formula	symmetry	system	method	remark	result	observed
PtRu$_{2}$Mg$_{3}$Y$_{2}$Gd	Amm2	-	r2SCAN	-	ruthenium 4d occupation number per atom 7.8; barycentre of the filled part of the Ru 4d band referenced to the Fermi energy -1.59 eV; platinum 5d occupation number per atom 9.4; barycentre of the filled part of the Pt 5d band referenced to the Fermi energy -3.60 eV	-
monolayer WSe2 on Pd(111)	-	-	r²SCAN+rVV10	-	unrelaxed interfacial cleavage energy 1.17 J/m^2; interfacial spacing 2.44 Å; WF of the contact 5.33 eV; change in E$_{vac}$ after adding the 2D layer -0.746 eV	-
As4Te3S3	Cm	+1.2% biaxial strain in the (001) plane	r²SCAN+D3(BJ)	-	directionally averaged hole effective mass (harmonic mean) 0.766 mₑ; strain energy 1.458 meV per atom; mean biaxial stress (tension positive) 0.784 GPa	-
HfTi2Rh3	P4/mmm	-	r2SCAN	-	real relative permittivity (n² − k²) at 633 nm 1.6; imaginary relative permittivity (2nk) at 633 nm 19	-
Rh$_{4}$MgLa$_{2}$Si$_{3}$	P$\bar{4}$m2	-	r2SCAN	-	elastic stiffness constant C$_{11}$ 166 GPa; elastic stiffness constant C$_{12}$ 136 GPa; elastic stiffness constant C$_{13}$ 113 GPa; elastic stiffness constant C$_{33}$ 170 GPa; elastic stiffness constant C$_{44}$ 53.8 GPa; elastic stiffness constant C$_{66}$ 49.9 GPa	-
Ru$_{3}$Y$_{2}$Ge$_{5}$	Ibam	-	r²SCAN+SOC	The undoped crystal's own electrons and holes change the coefficient by 10 μV/K or more up to 10²⁰ per cm³ at 300 K, up to 10²¹ at 600 K and up to 10²¹ at 900 K, and the second set's often at heavier doping and lower temperature too. Those values hang on the overlap, and on giving electrons and holes the same relaxation time. HSE06 gives these bands no gap	undoped thermopower S at room temperature with relaxation time inversely proportional to the DOS 0 uV/K; undoped thermopower S at 600 K with relaxation time inversely proportional to the DOS 1 uV/K; undoped thermopower S at 900 K with relaxation time inversely proportional to the DOS 2 uV/K	-
Co$_{2}$GdB$_{2}$C	I4/mmm	-	r2SCAN	-	interband contribution to ε$_{2}$ at 3 eV 9.5; interband contribution to ε$_{2}$ at 5 eV 6.6	-
ReMoNa$_{2}$O$_{6}$	P2$_{1}$/c	-	r²SCAN+U	-	effective mass of electrons at an angle of 2° to the normal of the ab plane 1.4 mₑ; electron effective mass at 2° from the a axis 3.5 mₑ; electron effective mass along [010] 3.5 mₑ	-
TaLi$_{7}$O$_{6}$	R3	(0001) plane strained biaxially by +2.4%, remaining dimensions unchanged	PBEsol	-	low-frequency dielectric constant 14.6	-
Fm-3m TiC(100) on C2/m MnPS3(001)	-	-	r²SCAN+rVV10	-	shortest nearest-neighbour distance across the interface 2.91 Å; interface dipole Δ 0.32 eV	-
clinopyroxene magnesium metagermanate	C2/c	-	r²SCAN+rVV10	-	enthalpy of formation -2.41 eV atom⁻¹	MgGeO3 (phase not stated): formation enthalpy = -1208.3 kJ/mol (298 K)
HoAs(100) [Fm$\bar{3}$m]/GaAs(100) [F$\bar{4}$3m]	-	-	r²SCAN+rVV10	-	shortest nearest-neighbour distance across the interface 2.83 Å; interface dipole Δ -0.82 eV	-
Pt$_{5}$SrP$_{2}$	Immm	-	r2SCAN	-	DOS at the Fermi level 0.60 per eV per atom	-
amorphous Si$_{0.493}$B$_{0.288}$N$_{0.219}$:H (27 at.% H, ρ = 2.011 g/cm³)	-	-	r²SCAN+rVV10	a learned potential made the glass	glass-limit thermal conductivity at room temperature from Cahill's formula 1.3 W/(m·K); high-temperature k$_{min}$ from the Cahill model 1.6 W/(m·K); speed of sound (longitudinal) 7.37 km s⁻¹; shear wave velocity 4.21 km s⁻¹	-
Na$_{2}$SrP$_{2}$S$_{6}$·8H$_{2}$O	C2/c	-	r²SCAN+rVV10	-	cell volume per atom 12.4 Å3/atom	volume = 12.73 Å³/atom (223 K, diffraction)
Zn$_{3}$Au$_{4}$MgBa$_{2}$	P$\bar{4}$m2	neutral vacancy on the Zn sublattice (4-fold site), 30-atom supercell	r2SCAN	-	average DOS within approximately ±0.4 eV of the Fermi level 0.463 states/eV per atom	-